| Compound | Symmetry | System | Method | Remark | Result | experimental value |
|---|---|---|---|---|---|---|
| As4Cd2Sr3 | C2/m | - | r²SCAN+rVV10 | - | net magnetization 0.00 μ_B/atom | - |
| La2O7Sn2 pyrochlore | - | - | r²SCAN | without LO-TO splitting | ω_max(Γ) 686 cm-1 | - |
| 1T-CrTe2 | P-3m1 | isolated sheet, 1 layer thick | r²SCAN+rVV10 | - | near-Fermi-level density of states (DOS, window half-width ≈ 0.2 eV) 0.425 states/eV per atom; spin polarization near the Fermi level 49.26 %; maximum local spin moment 2.982 μ_B | - |
| AsBGaN | P-6m2 | - | PET-OMAD-S+D3(BJ) (machine-learned potential) | - | Hill shear modulus 34.90 GPa; E_Hill 91.54 GPa; elastic stiffness c11 376.3 GPa; elastic stiffness c12 152.0 GPa; elastic stiffness c13 6.00 GPa; elastic stiffness c33 41.28 GPa | - |
| MgO8V7 | Fm-3m | - | r²SCAN | - | ρ 5.37 g/cm³; cohesive energy of the solid 5.87 eV/atom | - |
| ordered CaIn0.5Al1.5P2 | P3m1 | - | HSE06 | - | computed Eg 0.75 eV | - |
| CdErRh2 | Fm-3m | - | r²SCAN | - | heat of formation -0.66 eV/atom | - |
| GeSSe | Cc | temperature: 300, bands: hse06, carriers: holes, doping: 19 | strained cells' levels (r²SCAN, without spin-orbit coupling) | - | valence-band deformation potential 1.2 eV | - |
| HfMnNi2 | Fm-3m | - | r²SCAN | - | heat of formation -0.35 eV/atom | - |
| Sr2TiO4 | P4/mmm | - | DD-r²SCANH with spin-orbit coupling | - | computed Eg 4.24 eV | Sr2TiO4 (I4/mmm): band gap = 3.52 eV (powder, 295 K, diffuse reflectance) |
| CdO3Ta | Pm-3m | - | SevenNet-0 (machine-learned potential) | - | Hill shear modulus 46.74 GPa; E_Hill 128.7 GPa; elastic stiffness c11 304.7 GPa; elastic stiffness c12 107.7 GPa; elastic stiffness c44 26.90 GPa; Poisson's ratio (Hill) 0.376 | - |
| As2CaCd2 | P-3m1 | - | LDA | - | cell volume per atom 22.6 A^3/atom | volume = 23.99 Å³/atom (diffraction) |
| MnO6Sr2Tc | I4/mmm | - | r²SCAN+U | - | ρ 5.80 g/cm³; total density of states (TDOS) at EF 0.322 per eV per atom | - |
| BeMgS2 | P3m1 | - | r²SCAN+rVV10 | - | ρ 2.43 g/cm³; energy above the convex hull of competing phases 175 meV atom⁻¹; cohesive energy of the solid 4.25 eV/atom | - |
| sulvanite Cu3TaTe4 | - | - | HSE06 | - | cell volume per atom 27.3 A^3/atom | - |
| BMgSc | P-3m1 | - | r²SCAN | - | net magnetization 0.00 μ_B/atom | - |
| N2NaNb | R-3m | - | PBE | - | cell volume per atom 12.1 A^3/atom | - |
| LiFeTcI6 | C2 | - | r²SCAN | - | cell volume per atom 34.2 A^3/atom | - |
| AgAlCs2I6 | Fm-3m | - | r²SCAN+rVV10 | - | electron density-of-states effective mass 0.16 mₑ; smallest principal value of the conduction-band effective mass tensor 0.16 mₑ; largest principal value of the conduction-band effective mass tensor 0.16 mₑ; splitting between the lowest and next conduction bands at the conduction band minimum 4.11 eV; hole density-of-states effective mass 4.53 mₑ; mh* along the lightest direction 1.22 mₑ | - |
| Co5Cu4O9 | P1 | - | r²SCAN+U | - | ρ 6.50 g/cm³; energy above the convex hull of competing phases 72 meV atom⁻¹ | - |
| Na5Pb3Sb | P63/mcm | - | r²SCAN | - | heat of formation -0.13 eV/atom | - |
| Na | Im-3m | - | PBEsol | - | cell volume per atom 35.8 A^3/atom | volume = 37.71 Å³/atom (5 K, diffraction) |
| CuO | P42/mmc | (101) facet, film thickness 5.1 Å | PBE | - | work function 5.74 eV | CuO (C2/c): work function = 5.34 eV (photoemission) |
| H4Ti2Zr | Fd-3m | - | r²SCAN | - | ρ 4.73 g/cm³; energy above the convex hull of competing phases -20 meV atom⁻¹; cohesive energy of the solid 4.02 eV/atom; total density of states (TDOS) at EF 0.05 per eV per atom | - |